Computed values

[HSE06+BSE] KSeO2F (potassium fluoroselenite) [P2_1/m, #11]: binding energy Eb of the lowest-energy direct exciton = 2.488 eV, excitation energy of the lowest-lying bright excitonic state = 2.320 eV
[r2SCAN] BaCa2Au9 [R-3m]: computed Eg = 0.00 eV
[r2SCAN] Cu2Si2AsP3 [C2], at 600 K: 50% thermal conductivity accumulation frequency at 100 nm grain size = 64 1/cm, 90% thermal conductivity accumulation frequency at 100 nm grain size = 143 1/cm
[r2SCAN] Y2RhPtGa4 [Amm2]: Y-4d N(EF) per eV per Y atom = 0.72, Rh-4d N(EF) per eV per Rh atom = 0.49, Pt-5d N(EF) per eV per Pt atom = 0.22, Ga-4s N(EF) per eV per Ga atom = 0.038, Ga-4p N(EF) per eV per Ga atom = 0.36
[r2SCAN] KIrCl2F4 [P4_2/mcm, #132]: mh (∥ ab) = 7.5 m0
[HSE06 + SOC] HgCdSe2 [P3m1], electrons: Seebeck coefficient α for a doping density of 1e+18/cm³ at 300 K = -138 uV/K, Seebeck coefficient α for a doping density of 1e+19/cm³ at 300 K = -44 uV/K
[r2SCAN+rVV10] Rb3Tl3CaCl8 [R-3m, #166]: centroid of the occupied Cl 3p PDOS (E_VBM = 0) = -1.49 eV
[r2SCAN] La2Cu2AsO2Te [P4mm, #99]: bare Drude plasma energy = 2.36 eV, minimum Drude plasma frequency over polarization directions = 0.43 eV, lowest plasmon excitation energy = 1.39 eV, transparency bandwidth above the plasmon resonance = 0.87 eV, opaque-surface solar absorptance α_sol = 68 %, visible light transmittance of a 10 nm film = 78 %
[r2SCAN0] Hf2TiO6 [P2_1/c, #14]: computed Eg = 6.06 eV
[r2SCAN] Mg3RhIn3 [P6_3/mmc, #194]: Bader volume averaged over Mg sites = 6.8 Å^3, Bader volume averaged over Rh sites = 37.5 Å^3, Bader volume averaged over In sites = 29.0 Å^3
[r2SCAN+rVV10] FeCo2Ni9 [P4/mmm], at 4 GPa: magnetic moment = 1.13 μB/atom
[r2SCAN+rVV10] TiCrCo2 [P4/mmm, #123], neutral antisite Cr on the Ti sublattice (Cr_Ti), relative to the pure elements, supercell of 32 atoms (remark: doubtful: it includes the strain energy of another functional's geometry): formation enthalpy = 1.80 eV
[r2SCAN+rVV10] P42/mnm MgF2(100) on Fd-3m C(110): ideal work of separation (W_sep) = 0.234 J/m^2
[r2SCAN] InP3O9 (indium metaphosphate) [Cc, #9] (remark: signs depend on the cell's orientation): electronic contribution to the Pockels coefficient r23 = 0.47 pm/V, electronic contribution to the Pockels coefficient r42 = 0.48 pm/V, electronic contribution to the Pockels coefficient r21 = 0.05 pm/V, electronic contribution to the Pockels coefficient r33 = -0.47 pm/V, electronic contribution to the Pockels coefficient r11 = 0.11 pm/V, electronic contribution to the Pockels coefficient r51 = -0.10 pm/V
[r2SCAN+rVV10] P-3m1 La2O3(0001) on P63mc AlN(10-10), fit 2: ideal work of separation (W_sep) = 2.10 J/m^2, minimum atom–atom distance between film and substrate = 1.77 Å, interface dipole (ID) = -0.975 eV
[PET-OMAD-S (machine-learned potential)] PbSnO3 [R-3] (remark: doubtful: it relaxed to a cell whose proportions differ from the given one's by over 8%): softest optical mode frequency at q = 0 (negative if unstable) = 85.10 1/cm, orientation-averaged phonon thermal conductivity at 300 K = 4.255 W/m-K, κ_lat ⊥ c at 300 K = 5.936 W/m-K, c-axis κ_lat at 300 K = 0.893 W/m-K, orientation-averaged phonon thermal conductivity at 300 K for isotopically pure material = 4.276 W/m-K
[MACE-MPA-0 (machine-learned potential)] Mn3HgTe4 [R3m, #160] (remark: not the ground state): heat of formation = -0.15 eV/atom
[HSE06+D3] SbSeCl [C2/m, #12], freestanding sheet, 1 layer thick: computed smallest valence-to-conduction band gap at the same k-point = 2.056 eV
[r2SCAN+rVV10] Fr2MnTe2 [Ibam, #72]: energy separation to the next valence band of the same spin = 0.04 eV
[GW (G₀W₀@HSE06)] Pb2SeTe [Pmn21], on the lattice of Sn2SeTe: computed Eg = 0.44 eV [experiment: unstrained PbSe0.5Te0.5 (alloy, Fm-3m): band gap 0.3 eV (300 K, optical gap)]
[PET-OMat-S (machine-learned potential)] Ag5Al2 [I4/mmm, #139]: elastic modulus C44 = 52.74 GPa, Poisson's ratio from the Hill-averaged bulk and shear moduli = 0.401
[HSE06] Pt5Sn [Cmmm], (010) surface, 11.9 Å film (remark: doubtful: it includes the strain energy of another functional's geometry): surface energy σ = 1.85 J/m^2
[r2SCAN+rVV10 shifted to the HSE06 gap] BiPaSe4 [P2/m, #10]: computed absorption edge offset above Eg = 0.37 eV, direct absorption edge (α = 10 μm⁻¹) = 2.56 eV, coefficient of direct absorption for 589 nm light = 0.00 per μm, limiting efficiency of a 0.5-micrometre-thick solar cell based on the direct absorption spectrum = 12.6 %
[r2SCAN+D4] CoBr2 (cobalt dibromide) [P-3m1, #164]: elastic modulus C33 = 23.1 GPa, elastic modulus C44 = 5.7 GPa, elastic modulus C66 = 22.6 GPa